Formula, Space group, Theory, Result, lab value
rutile germanium dioxide, -, Boltzmann equation in r2SCAN, "relative coherence contribution to the lattice thermal conductivity at 300 K (BTE, r2SCAN) 1.00 %; lattice thermal conductivity anisotropy ratio κ_max/κ_min at 300 K (BTE, r2SCAN) 1.60; lattice thermal conductivity along the least conductive direction at 300 K (BTE, r2SCAN) 39.02 W/m·K; mode-averaged phonon linewidth normalized by frequency at 300 K with the r2SCAN meta-GGA 0.9 %; directionally averaged lattice contribution to the thermal conductivity at 300 K (DFT, r2SCAN) 46.78 W/m·K", "GeO2 (P42/mnm): thermal conductivity 52.9 W/(m K) (film, 1100 nm, along c, 300 K, time-domain thermoreflectance)"
ordered CdSnSb1.5P0.5, "C2, no. 5", Boltzmann equation in r2SCAN+rVV10, "relative coherence contribution to the lattice thermal conductivity at 300 K (BTE, r2SCAN) 1.00 %; average frequency-normalised phonon broadening at 300 K from r2SCAN including dispersion interactions 1.6 %", -
half-Heusler hafnium nickel tin, -, Boltzmann equation in r2SCAN, "relative coherence contribution to the lattice thermal conductivity at 300 K (BTE, r2SCAN) 0.41 %; lattice thermal conductivity anisotropy ratio κ_max/κ_min at 300 K (BTE, r2SCAN) 1.00; lattice thermal conductivity along the least conductive direction at 300 K (BTE, r2SCAN) 19.05 W/m·K; mode-averaged phonon linewidth normalized by frequency at 300 K with the r2SCAN meta-GGA 0.5 %; lattice thermal conductivity (κ_xx + κ_yy + κ_zz)/3 at 300 K (r2SCAN, BTE) 19.05 W/m·K", "thermal conductivity 6.7 W/(m K) (half-Heusler, 298 K)"
Be3ZnSe4, "R3m, no. 160", Boltzmann equation in r2SCAN, "relative coherence contribution to the lattice thermal conductivity at 300 K (BTE, r2SCAN) 1.00 %; lattice thermal conductivity anisotropy ratio κ_max/κ_min at 300 K (BTE, r2SCAN) 1.76; lattice thermal conductivity along the least conductive direction at 300 K (BTE, r2SCAN) 18.05 W/m·K; mean relative phonon linewidth at 300 K (BTE, r2SCAN) 0.50 %; directionally averaged lattice contribution to the thermal conductivity at 300 K (DFT, r2SCAN) 27.2 W/m·K", -
Hf7Ba2O16, "R-3, no. 148", Boltzmann equation in r2SCAN, "relative coherence contribution to the lattice thermal conductivity at 300 K (BTE, r2SCAN) 13.99 %; lattice thermal conductivity anisotropy ratio κ_max/κ_min at 300 K (BTE, r2SCAN) 1.56; lattice thermal conductivity along the least conductive direction at 300 K (BTE, r2SCAN) 3.93 W/m·K; mean relative phonon linewidth at 300 K (BTE, r2SCAN) 2.67 %; directionally averaged lattice contribution to the thermal conductivity at 300 K (DFT, r2SCAN) 4.67 W/m·K", -
berndtite (tin disulfide), "P-3m1, no. 164", Boltzmann equation in r2SCAN+rVV10, "relative coherence contribution to the lattice thermal conductivity at 300 K (BTE, r2SCAN) 1.00 %; lattice thermal conductivity anisotropy ratio κ_max/κ_min at 300 K (BTE, r2SCAN) 6.97; lattice thermal conductivity along the least conductive direction at 300 K (BTE, r2SCAN) 2.32 W/m·K; mean relative phonon linewidth at 300 K (BTE, r2SCAN) 1.90 %; lattice thermal conductivity (κ_xx + κ_yy + κ_zz)/3 at 300 K (r2SCAN, BTE) 11.57 W/m·K", "SnS2 (P-3m1): thermal conductivity 3.45 W/(m K) (nanostructure, 16 nm, in the basal plane, 295 K, microfabricated thermoelectric measurement platform)"
YAsO4, P21/c, Boltzmann equation in r2SCAN, "relative coherence contribution to the lattice thermal conductivity at 300 K (BTE, r2SCAN) 15.23 %; lattice thermal conductivity anisotropy ratio κ_max/κ_min at 300 K (BTE, r2SCAN) 1.11; lattice thermal conductivity along the least conductive direction at 300 K (BTE, r2SCAN) 3.03 W/m·K; mean relative phonon linewidth at 300 K (BTE, r2SCAN) 2.19 %; lattice thermal conductivity (κ_xx + κ_yy + κ_zz)/3 at 300 K (r2SCAN, BTE) 3.15 W/m·K", -
ZnLi2SiTe4, "I-42m, no. 121", Boltzmann equation in r2SCAN, "relative coherence contribution to the lattice thermal conductivity at 300 K (BTE, r2SCAN) 1.21 %; lattice thermal conductivity anisotropy ratio κ_max/κ_min at 300 K (BTE, r2SCAN) 2.12; lattice thermal conductivity along the least conductive direction at 300 K (BTE, r2SCAN) 3.28 W/m·K; mean relative phonon linewidth at 300 K (BTE, r2SCAN) 1.08 %; directionally averaged lattice contribution to the thermal conductivity at 300 K (DFT, r2SCAN) 5.73 W/m·K", -
CuPt-ordered InGaP2, R3m, Boltzmann equation in r2SCAN, "relative coherence contribution to the lattice thermal conductivity at 300 K (BTE, r2SCAN) 0.19 %; lattice thermal conductivity anisotropy ratio κ_max/κ_min at 300 K (BTE, r2SCAN) 1.08; lattice thermal conductivity along the least conductive direction at 300 K (BTE, r2SCAN) 42.27 W/m·K; mean relative phonon linewidth at 300 K (BTE, r2SCAN) 0.49 %; directionally averaged lattice contribution to the thermal conductivity at 300 K (DFT, r2SCAN) 44.5 W/m·K", -
rhombohedral LaAlO3, R-3c, Boltzmann equation in r2SCAN, "relative coherence contribution to the lattice thermal conductivity at 300 K (BTE, r2SCAN) 7.79 %; lattice thermal conductivity anisotropy ratio κ_max/κ_min at 300 K (BTE, r2SCAN) 1.25; lattice thermal conductivity along the least conductive direction at 300 K (BTE, r2SCAN) 9.01 W/m·K; mode-averaged phonon linewidth normalized by frequency at 300 K with the r2SCAN meta-GGA 2.1 %; lattice thermal conductivity (κ_xx + κ_yy + κ_zz)/3 at 300 K (r2SCAN, BTE) 9.76 W/m·K", "thermal conductivity 0.32 W/(cm K) (single crystal, substrate at superconducting YBCO bolometer operating temperature)"
Ho2SeS2, "Immm, no. 71", Boltzmann equation in r2SCAN, "relative coherence contribution to the lattice thermal conductivity at 300 K (BTE, r2SCAN) 1.28 %; lattice thermal conductivity anisotropy ratio κ_max/κ_min at 300 K (BTE, r2SCAN) 1.77; lattice thermal conductivity along the least conductive direction at 300 K (BTE, r2SCAN) 4.41 W/m·K; mode-averaged phonon linewidth normalized by frequency at 300 K with the r2SCAN meta-GGA 1.6 %; lattice thermal conductivity (κ_xx + κ_yy + κ_zz)/3 at 300 K (r2SCAN, BTE) 6.55 W/m·K", -
BeGeSbP, "Cc, no. 9", Boltzmann equation in r2SCAN, "relative coherence contribution to the lattice thermal conductivity at 300 K (BTE, r2SCAN) 0.08 %; lattice thermal conductivity anisotropy ratio κ_max/κ_min at 300 K (BTE, r2SCAN) 1.11; lattice thermal conductivity along the least conductive direction at 300 K (BTE, r2SCAN) 30.48 W/m·K; mean relative phonon linewidth at 300 K (BTE, r2SCAN) 0.38 %; lattice thermal conductivity (κ_xx + κ_yy + κ_zz)/3 at 300 K (r2SCAN, BTE) 31.68 W/m·K; r²SCAN κ_l,avg at T = 300 K and grain size d = 20 nm 3.58 W/m·K", -
orthorhombic YMnO3, Pnma, Boltzmann equation in r2SCAN, "relative coherence contribution to the lattice thermal conductivity at 300 K (BTE, r2SCAN) 8.44 %; mean relative phonon linewidth at 300 K (BTE, r2SCAN) 1.91 %", -
MgTi2O10P2, "P21/c, no. 14", Boltzmann equation in r2SCAN, "relative coherence contribution to the lattice thermal conductivity at 300 K (BTE, r2SCAN) 10.82 %; lattice thermal conductivity anisotropy ratio κ_max/κ_min at 300 K (BTE, r2SCAN) 1.22; lattice thermal conductivity along the least conductive direction at 300 K (BTE, r2SCAN) 5.41 W/m·K; mean relative phonon linewidth at 300 K (BTE, r2SCAN) 1.67 %; lattice thermal conductivity (κ_xx + κ_yy + κ_zz)/3 at 300 K (r2SCAN, BTE) 5.82 W/m·K; r²SCAN κ_l,avg at T = 300 K and grain size d = 20 nm 2.95 W/m·K", -
SrW2O6, C2/m, Boltzmann equation in r2SCAN, "relative coherence contribution to the lattice thermal conductivity at 300 K (BTE, r2SCAN) 2.82 %; lattice thermal conductivity anisotropy ratio κ_max/κ_min at 300 K (BTE, r2SCAN) 2.01; lattice thermal conductivity along the least conductive direction at 300 K (BTE, r2SCAN) 3.77 W/m·K; mean relative phonon linewidth at 300 K (BTE, r2SCAN) 1.60 %; lattice thermal conductivity (κ_xx + κ_yy + κ_zz)/3 at 300 K (r2SCAN, BTE) 6.23 W/m·K", -
Sb2OSe2, "C2/m, no. 12", Boltzmann equation in r2SCAN+rVV10, "relative coherence contribution to the lattice thermal conductivity at 300 K (BTE, r2SCAN) 9.75 %; lattice thermal conductivity anisotropy ratio κ_max/κ_min at 300 K (BTE, r2SCAN) 5.46; lattice thermal conductivity along the least conductive direction at 300 K (BTE, r2SCAN) 0.84 W/m·K; mean relative phonon linewidth at 300 K (BTE, r2SCAN) 5.21 %; lattice thermal conductivity (κ_xx + κ_yy + κ_zz)/3 at 300 K (r2SCAN, BTE) 2.15 W/m·K", -